Sc₂SSe₂ [No. 166] / rVV10 / volume: 23.3 Å3/atom
SbGa₅N₅As [No. 156] / rev-vdW-DF2 / volume: 13.8 Å3/atom
Ni2In-type Rb₂S / r2SCAN+rVV10 / volume: 31.6 Å3/atom [measured: Rb2S (Fm-3m): volume 37.31 Å³/atom (diffraction)]
Sr₂AuAsO₆ [No. 12], +0.75% (010) biaxial strain / r²SCAN / volume: 13.4 Å3/atom
BaPdSi3 [I4mm] / r²SCAN / volume: 19.9 Å3/atom
SrAl₂Ge₂O₈ [No. 147] / r²SCAN / volume: 14.6 Å3/atom
NiAs-type NbS, +1.5% (101̄0) biaxial strain / PBEsol / volume: 15.3 Å3/atom [measured: unstrained NbS (P63/mmc): volume 15.42 Å³/atom (diffraction)]
Sc8As3Se4 [C2/m] / r²SCAN / volume: 21.2 Å3/atom
manganese iron titanium oxide (MnFeTi₂O₆) [No. 146] / HSE06 / volume: 10.5 Å3/atom
WCoPt6 [C2/m] / r²SCAN / volume: 14.9 Å3/atom
scandium cobalt boride (ScCo₃B₂) [No. 191] / HSE06 / volume: 9.9 Å3/atom [measured: volume 10.27 Å³/atom (diffraction)]
Mg-Ir-Pt compound Mg₄IrPt₃ [No. 123] / r²SCAN / volume: 15.1 Å3/atom
V-Mo-Cr compound VMo₂Cr [No. 53] / r²SCAN / volume: 14.5 Å3/atom
strontium iron silicide (SrFe₂Si₂) [No. 139] / r²SCAN / volume: 17.8 Å3/atom
ordered Cs₀.₅Na₀.₅Mg₄SbTe₃ [No. 164] / optB86b-vdW / volume: 33.3 Å3/atom
Cr-Pd-Cu compound Cr₃Pd₁₂Cu [No. 123] / r²SCAN / volume: 14.6 Å3/atom